Calculated properties

formula  space group  method  bulk modulus [GPa]  experiment
CuFeS2  I-42d  r2SCAN  83  bulk modulus = 69.9 GPa (chalcopyrite, tetragonal, powder, high-pressure X-ray diffraction)
GeZr2  Pnma  r2SCAN  119  -
Ag2Co4NbTi  P-4m2  MACE-MPA-0 (machine-learned potential)  164  -
PbBrF  P4/nmm  optB86b-vdW  46  -